{"formula": "P63/mmc WSe2(0001) on F-43m BP(110), fit 3", "xc": "r2SCAN+rVV10", "ideal work of separation (W_sep) [J m-2]": 0.297, "closest atomic contact across the interface [Å]": 3.44, "interface dipole [eV]": -0.102}
{"formula": "TeO2", "sg": "P-1, No. 2", "xc": "r2SCAN+rVV10", "V/N [Å³/atom]": 15.1, "observed": "TeO2 (P41212): volume 14.66 Å³/atom (diffraction)"}